Computed values

We ran RPA@r2SCAN on orthorhombic HfO4Ti (Cmmm) and found that its formation energy from the elements is -3.4 eV atom⁻¹. Experiment gives HfO4Ti (orthorhombic alpha-PbO2 type, disordered, Pbcn) a formation enthalpy of -2034 kJ/mol (powder, 298 K, oxide-melt solution calorimetry with tabulated oxide enthalpies).

When Re2O7 (P212121) is calculated with optB86b-vdW, the formation energy from the elements is -1.6 eV atom⁻¹. Experiment gives Re2O7 (P212121) a formation enthalpy of -297.5 kcal/mol (298 K).

We ran r2SCAN+rVV10 on rhombohedral RbSSeTm (R3m) and found that its formation energy from the elements is -2.1 eV atom⁻¹.

When monoclinic Ag2Ba3Bi4 (C2/m) is calculated with r2SCAN+rVV10, the formation energy from the elements is -0.7 eV atom⁻¹.

We ran revTPSS on orthorhombic As2O5 (P212121) and found that its formation energy from the elements is -1.1 eV atom⁻¹. Experiment gives it a formation enthalpy of -221.1 kcal/mol (298 K).

We ran TM on orthorhombic Ir2La2LiMgSi4 (C222) (remark: doubtful: it includes the strain energy of another functional's geometry) and found that its formation energy from the elements is -0.8 eV atom⁻¹.

When CoCN2 (P63/mmc) is calculated with r2SCAN meta-GGA, the formation energy from the elements is 0.1 eV atom⁻¹.

When tetragonal Bi2HfNi4Sb2Zr2 (I-42m) is calculated with r2SCAN meta-GGA, the formation energy from the elements is -0.6 eV atom⁻¹.

When VF3 (Pnma) is calculated with GAM (remark: doubtful: it includes the strain energy of another functional's geometry), the formation energy from the elements is -2.9 eV atom⁻¹. Experimentally, VF3 (R-3c) has a formation enthalpy of -1263 kJ/mol, or -3.272 eV/atom (quoted experimental enthalpy).

When orthorhombic CuLiS2 (Cccm) is calculated with r2SCAN meta-GGA, the formation energy from the elements is -0.5 eV atom⁻¹.

We ran DFT (PBEsol) on γ-Cu3Sn and found that its formation energy from the elements is 0.0 eV atom⁻¹. Measurements on Cu3Sn (ε) find a formation enthalpy of -33 kJ/mol, or -0.085 eV/atom (298 K).

When Sn3SSe5 (R3) is calculated with r2SCAN+rVV10, the formation energy from the elements is -0.5 eV atom⁻¹.

When cubic Ba2O6TeZn (Fm-3m) is calculated with r2SCANh, the formation energy from the elements is -2.2 eV atom⁻¹.

We ran r2SCAN meta-GGA on orthorhombic Ge3MoN4 (Pnc2) and found that its formation energy from the elements is -0.2 eV atom⁻¹.

When malayaite (CaO5SiSn) is calculated with RPBE, the formation energy from the elements is -2.3 eV atom⁻¹.

When orthorhombic NbPtS8Zr2 (Imm2) is calculated with rVV10, the formation energy from the elements is -1.1 eV atom⁻¹.

We ran DFT (PBEsol) on trigonal Bi4TiZr3 (P3m1) and found that its formation energy from the elements is -0.3 eV atom⁻¹.

When tetragonal BaRb2Sb2Sr (P-4m2) is calculated with DFT (PBEsol), the formation energy from the elements is -0.7 eV atom⁻¹.

When tetragonal Ag2Ca3 (P4/mbm) is calculated with r2SCAN+SOC, the formation energy from the elements is -0.3 eV atom⁻¹.

When tetragonal AlFeGa4 (I4/mcm) is calculated with DFT (PBEsol), the formation energy from the elements is -0.2 eV atom⁻¹.

When Cr2Se2IBr (Imm2) is calculated with r2SCAN+rVV10, the formation energy from the elements is -0.8 eV atom⁻¹.

When Hg4STe3 (P3m1) is calculated with r2SCAN meta-GGA, the formation energy from the elements is -0.2 eV atom⁻¹.

When SiWCN (P3m1) is calculated with RPA@r2SCAN, the formation energy from the elements is 0.0 eV atom⁻¹.

We ran r2SCAN+U+rVV10 on trigonal AsNiO7Re (P-3) and found that its formation energy from the elements is -1.6 eV atom⁻¹.

When ScAgSn (P63mc) is calculated with WC (remark: doubtful: it includes the strain energy of another functional's geometry), the formation energy from the elements is -0.5 eV atom⁻¹.

We ran r2SCAN+rVV10 on Cs2PdI2Cl2 (Pmm2) and found that its formation energy from the elements is -1.4 eV atom⁻¹.

We ran HSE06 hybrid DFT on SnSiO3 (P2/c) (remark: doubtful: it includes the strain energy of another functional's geometry) and found that its formation energy from the elements is -2.2 eV atom⁻¹.

When rhombohedral K4Pu3S8Th (R-3m) is calculated with r2SCAN+rVV10, the formation energy from the elements is -2.0 eV atom⁻¹.

We ran r2SCAN meta-GGA on monoclinic F11NaPdZr2 (C2/m) and found that its formation energy from the elements is -3.4 eV atom⁻¹.

We ran r2SCAN meta-GGA on orthorhombic AgCu6Rh (Pmm2) and found that its formation energy from the elements is 0.1 eV atom⁻¹.

When triclinic C11H12Br2N2Pd (P-1) is calculated with r2SCAN+rVV10, the formation energy from the elements is 0.0 eV atom⁻¹.

When triclinic Br2I (P-1) is calculated with r2SCAN+rVV10, the formation energy from the elements is 0.0 eV atom⁻¹.